Y4BiSe2 in Cmcm | r²SCAN+rVV10 | theoretical energy gap including spin-orbit interaction: 0.00 eV
Ba2CuMoO6 in I4/mmm | r²SCAN+U | largest spin magnetic moment in an atom-centered sphere: 0.72 Bohr magnetons
orthorhombic Ca2YMn3O9 in Pnma | r²SCAN+U | electronic DOS at the Fermi energy: 0.13 per eV per atom
orthorhombic KLa2F7 in Cmmm | PBEsol | V/N: 20 Å³/atom
rhombohedral Co4Pd in R-3m, (10-11) slab, film 4.4 angstroms in thickness | optB88-vdW | density of states within about 0.2 eV of the Fermi energy: 1.096 states/eV per atom | spin polarization ratio near the Fermi energy: -73.77 % | largest on-site spin moment: 1.938 Bohr magnetons
monoclinic Ba2CuMnAl2F14 in C2/c | r²SCAN+U | formation energy relative to the convex hull: 0.0 meV/atom | density ρ: 4.67 g/cm³
lovozerite-type Na8ZrSi6O18 | r2SCAN | Zr 4d orbital occupancy per atom: 1.7 | occupied Zr 4d band center relative to the valence band maximum: -3.36 eV | Si 3p orbital occupancy per atom: 0.9 | occupied Si 3p band center relative to the valence band maximum: -4.07 eV | O 2p orbital occupancy per atom: 5.2 | occupied O 2p band center relative to the valence band maximum: -2.21 eV
hexagonal Pd2Ge in P-62m | r2SCAN | real dielectric function ε1(633 nm): 6.1 | Im(ε) at 633 nm: 24
tetragonal ordered Mg0.2Zn0.8Se in I-4 | r2SCAN | total magnetic moment per atom: 0.0 μ_B/atom
tetragonal Y2Ru5ZnB2 in P4/mbm | r2SCAN | real dielectric function ε1(633 nm): -5.3 | Im(ε) at 633 nm: 17
cubic Cs2TlCeF6 in Fm-3m | r²SCAN+U | formation energy relative to the convex hull: 56 meV/atom | density ρ: 5.00 g/cm³
cubic Cr (chromium) in Im-3m | vdW-DF3-opt2 | compressional wave velocity vp: 7.22 km s⁻¹ | vT: 4.15 km s⁻¹ | θD: 603 K [measured: longitudinal speed of sound = 6622 m/s (bcc, polycrystal), transverse speed of sound = 4 km/s (at 293 K), Debye temperature = 606 K (compiled low-temperature limit)]
monoclinic lanthanum phosphate | GW (G0W0@r²SCAN) | spectral weight of the quasiparticle peak at the VBM: 0.79
Sr3O(CO4) in I4/mcm, O vacancy, site 16l at 0.12 0.62 0.33, in the growth that favours it most | r²SCAN with HSE06 band edges (remark: further charges may be stable) | defect formation enthalpy with the Fermi energy at midgap: 2.26 eV
orthorhombic HfRhAu2 in Pmmn | r2SCAN | reflectance at 450 nm: 53 % | reflectance at 550 nm: 46 % | reflectance at 633 nm: 48 % | reflectance at 650 nm: 48 %
orthorhombic Cl3F in Cmc21, at p = 4 GPa | HSE06+D3 | lowest zone-center optical phonon frequency (negative if imaginary): -27.61 cm⁻¹
BaBi3Fe3TiO12 in R3 | r²SCAN+U and HSE06 | maximum longitudinal piezoelectric stress coefficient: 4.77 C m⁻² | maximum longitudinal piezoelectric strain constant: 73.6 pC/N | largest shear piezoelectric strain coefficient: 146 pC/N | unsigned hydrostatic piezo coefficient dh: 28.7 pC/N | maximum longitudinal piezoelectric voltage coefficient: 105 mV m/N | largest electromechanical coupling k_t²: 34.6 %
monoclinic Cu2ZrTe3 in P21/m | vdW-DF3-opt2 | density of states within about 0.4 eV of the Fermi energy: 0.192 states/eV per atom
monoclinic ordered Cs0.25Rb0.25K0.5Cl in P2/m, point defect V_{Cs}^{×}, cell size N_atoms = 32 | r²SCAN+rVV10 | M_tot per cell: 1 Bohr magnetons | largest on-site spin moment: 0.148 Bohr magnetons
tetragonal ScCo4Ga8 in I4/mmm | r2SCAN | total magnetic moment per atom: 0.0 μ_B/atom
monoclinic Pb2HgSnBr8 in P2/m | r²SCAN+rVV10 | average QTAIM charge of Pb: 1.21 e | average QTAIM charge of Hg: 0.81 e | average QTAIM charge of Sn: 1.22 e | average QTAIM charge of Br: -0.56 e
tetragonal La4CoSb2 in I4/mmm | r²SCAN+rVV10 | real dielectric function ε1(633 nm): 6.1 | Im(ε) at 633 nm: 12
monoclinic ordered Cs0.5Li0.5ZnCl3 in C2/c | r²SCAN+rVV10 | formation energy relative to the convex hull: 64 meV/atom | cohesive energy: 3.09 eV per atom | density ρ: 3.04 g/cm³
monoclinic Ba2Fe2P2N in C2/m | r2SCAN | theoretical VBM–CBM gap: 0.5 eV
MnPS3 in P21/c | r2SCAN | total magnetic moment per atom: 0.0 μ_B/atom
monoclinic Mg2(AsO4)F in Cc | r2SCAN (remark: signs depend on the cell's orientation) | piezoelectric coefficient d11: -1.5 pC/N | piezoelectric coefficient d12: -1.1 pC/N | piezoelectric coefficient d13: 1.4 pC/N | piezoelectric coefficient d15: -1.7 pC/N | piezoelectric coefficient d24: 0.2 pC/N | piezoelectric coefficient d26: -2.0 pC/N
rhombohedral AuSn2 in R-3m | r2SCAN | K0: 72 GPa
monoclinic H2CdF4 in C2/m, at p = 2.5 GPa | HSE06+BSE | binding energy Eb of the lowest-energy direct exciton: 1.165 eV | index of refraction at 589 nm (excitons included): 1.532
monoclinic LiPrO2 in P21/c | r2SCAN | lithium phonon band centre: 412 cm⁻¹ | praseodymium phonon band centre: 147 cm⁻¹ | oxygen phonon band centre: 362 cm⁻¹
orthorhombic VMoAl in Cmcm | r2SCAN | interband ε2 at 3 eV: 23 | interband ε2 at 5 eV: 9.1
rhombohedral Mn2Fe2Co in R3m, (11-23) slab | r2SCAN | surface energy γ: 2.2 J m-2
tetragonal SrRhAsF in P4/nmm | r2SCAN | F 2p orbital occupancy per atom: 5.8 | F 2p-band center vs. EF (occupied states): -6.99 eV